First-principles data

| crystal | symmetry | case | functional | remark | result | lab value |
|---|---|---|---|---|---|---|
| Mo0.75Mn0.25O2 | #136 | substitutionally disordered alloy | r²SCAN+U | - | average magnitude of the local Mn spin moment (atomic spheres) 3.68 μB; average magnitude of the local Mo spin moment (atomic spheres) 0.96 μB | - |
| Na2AuCoO4 | Cm | +1.5% biaxial strain in the (100) plane, other dimensions held | DFT-HSE06 | - | net magnetization 0.00 Bohr magnetons per atom | - |
| α-Cr5Al8 | - | - | DFT-r2SCAN | - | optical dielectric constant (real part, 633 nm) 4.5; imaginary dielectric function ε_2(633 nm) 26 | - |
| ScMg2Au4Zn | R-3m | - | DFT-r2SCAN | - | unsigned quadrupole coupling constant (QCC) of Mg 2.32 MHz; highest pure quadrupole resonance frequency of magnesium 0.696 MHz; principal component of the electric field gradient at the zinc site -0.33 ×10²¹ V/m²; asymmetry parameter of the electric field gradient at Zn 0.00; unsigned quadrupole coupling constant (QCC) of Zn 0.981 MHz; highest pure quadrupole resonance frequency of zinc 0.294 MHz | - |
| ordered In1.5Al0.5O3 | #148 | Mg on the Al site (Mg_{Al}), 3b site (0, 0, 0.5) | DD-RSH-CAM | further charges may be stable | (-/0) defect level above the top of the valence band 1.48 eV; (-/0) defect level below the bottom of the conduction band 3.06 eV | - |
| aluminium tantalate (AlTaO4) | #12 | Co on the Ta site (Co_{Ta}), growth conditions most conducive to defect formation | r²SCAN with HSE06 band edges | - | formation energy E_f of the defect with charge +2 for a Fermi level at the top of the valence band 1.65 eV; formation energy E_f of the defect with charge +1 for a Fermi level at the top of the valence band 2.18 eV; formation energy E_f of the defect with charge 0 for a Fermi level at the top of the valence band 3.39 eV; formation energy E_f of the defect with charge -1 for a Fermi level at the top of the valence band 5.05 eV; formation energy E_f of the defect with charge -2 for a Fermi level at the top of the valence band 7.99 eV; formation energy E_f of the defect with charge -3 for a Fermi level at the top of the valence band 13.15 eV | - |
| KYS2 | #166 | - | r²SCAN+rVV10 | without LO-TO splitting | top zone-centre optical mode 277 1/cm | - |
| c-boron phosphide | - | interstitial P (P_{i}) | r²SCAN with HSE06 band edges | - | zero-phonon line for hole capture in charge state -1 1.24 eV; emission FWHM at 300 K for hole capture in charge state -1 0.36 eV | - |
| cubic TiC (100) on top of M'-GdTaO4 (11-1) | - | - | r²SCAN+rVV10 | this method failed a lab check: work of separation | interfacial work of separation 0.993 J/m^2 | - |
| CuNiPtTe3 | #12 | - | r²SCAN+rVV10 | - | heat of formation -0.15 eV/atom | - |
| Au5AgGa | #123 | neutral antisite Ga on the Ag sublattice (Ga_{Ag}), 28-atom supercell | DFT-PBEsol | - | electronic density of states near the Fermi level (within about 0.4 eV) 0.317 states/eV per atom | - |
| SrPd4GaSn2 | #166 | - | DFT-r2SCAN | - | reflectivity (450 nm) 42 %; reflectivity (550 nm) 57 %; reflectivity (633 nm) 65 %; reflectivity (650 nm) 67 % | - |
| ordered RbMg0.5Cd0.5Cl3 | #166 | - | r²SCAN+rVV10 | - | CBM effective mass 0.52 m0 | - |
| Zr3RuRh2 | P4/mmm | - | DFT-r2SCAN | - | bulk modulus K 181 GPa | - |
| Nb3Se2 | I4/mmm | - | anisotropic Eliashberg theory in PBEsol, with spin-orbit coupling | - | anisotropic Migdal–Eliashberg critical temperature T_c with spin–orbit coupling (SOC) 0.2 K | - |
| BiF5 | I4/m | Sn on Bi's site | r²SCAN+rVV10 with HSE06 band edges | - | E_ZPL (electron capture, initial charge 0) 1.30 eV; relaxation energy for electron capture in charge state 0 0.87 eV; average phonon energy ⟨ħω⟩ for electron trapping at a defect of charge 0 38 meV; lower limit of the Huang-Rhys parameter for electron capture at q = 0 23.0; classical NMP barrier (e⁻ capture, initial charge state 0) 0.06 eV | - |
| LiCuAl2Se4 | #82 | - | DFT-r2SCAN | - | a 5.695 Å; c-axis length 10.98 Å | - |
| Ca3AgGa2 | #123 | - | DFT-r2SCAN | - | optical dielectric constant (real part, 633 nm) -10; imaginary dielectric function ε_2(633 nm) 8.6 | - |
| P21/m Pt6Si5(001) on Pnma GeSe(100) | - | - | r²SCAN+rVV10 with HSE06 band edges | this method failed a lab check: a barrier's change between two metals on one substrate | Φ_Bn 0.541 eV; Φ_Bp 0.790 eV | - |
| SrPdSn2Si | #107 | - | DFT-r2SCAN | - | reflectivity (450 nm) 59 %; reflectivity (550 nm) 54 %; reflectivity (633 nm) 51 %; reflectivity (650 nm) 50 % | - |
| Y3Ge5 on Ge(111) | - | - | DFT-r2SCAN | - | specific interface energy γ_i 0.332 J/m^2 | - |
| RbPaTe2Cl | P21/m | - | r²SCAN+rVV10 | - | net magnetization 0.00 Bohr magnetons per atom | - |
| Ir7Al | Fm-3m | - | GFN1-xTB (tight binding) | - | lowest optical-branch frequency at the BZ center (negative for an imaginary mode) 72.57 1/cm | - |
| Ba2Au3Sn4Bi | P-4m2 | - | DFT-r2SCAN | - | ρλ along the worst axis 93.2 ×10⁻¹⁶ Ω m² | - |
| CoNi2Zn2P2S2 | Amm2 | - | r²SCAN+rVV10 | - | D_calc 5.26 g cm⁻³; energy above the lowest-energy combination of other phases 169 meV atom⁻¹; cohesive energy E_c 4.05 eV/atom; density of states at the Fermi energy 0.25 per eV per atom | - |
| ordered Mg0.2Zn0.8S0.8Se0.2 | #44 | - | DFT-r2SCAN | - | lowest optical-branch frequency at the BZ center (negative for an imaginary mode) 58.13 1/cm; isotropic average of the lattice thermal conductivity tensor at 300 K 13.09 W/mK; average lattice thermal conductivity of the isotopically pure crystal at 300 K 13.59 W/mK | - |
| Cu3Mn4S8 | Cm | - | DFT-r2SCAN | - | average volume per atom 17.7 A^3/atom | - |
| Tl2Mn2AsS6 | #12 | - | DFT-r2SCAN | - | distance between the nearest manganese and sulfur atoms 2.42 Å; distance between the nearest arsenic and sulfur atoms 2.51 Å; distance between the nearest thallium and sulfur atoms 3.14 Å | - |
| strontium nickel tungstate (Sr2NiWO6) | #87 | -2% axial strain in the [001] direction | DFT-r2SCAN | - | hole eff. mass (directional harmonic avg.) 0.697 m0; largest single-site spin moment (m_max) 1.685 μB | Sr2NiWO6 (I4/m): ordered moment = 1.9 μB (for Ni, give or take 0.2, at 1.5 K, by neutron diffraction, on a powder) |
| Ho2Pd2In | #127 | - | DFT-r2SCAN | metallic, and in good metals electrons carry most of the heat | bulk-to-shear modulus ratio 2.57; longitudinal sound velocity 3.78 km s⁻¹; transverse acoustic velocity 1.92 km s⁻¹; mean sound velocity v_m 2.15 km s⁻¹; Debye temperature 230 K; minimum lattice thermal conductivity κ_min 0.55 W/mK | - |
| Sc3Hf2Sb3 | P63/mcm | (10-10) surface | DFT-r2SCAN | - | E_vac − E_F 3.38 eV | - |
| Sr3ZnAl3Si2 | #189 | - | MACE-MPA-0 (machine-learned potential) | - | heat of formation -0.27 eV/atom | - |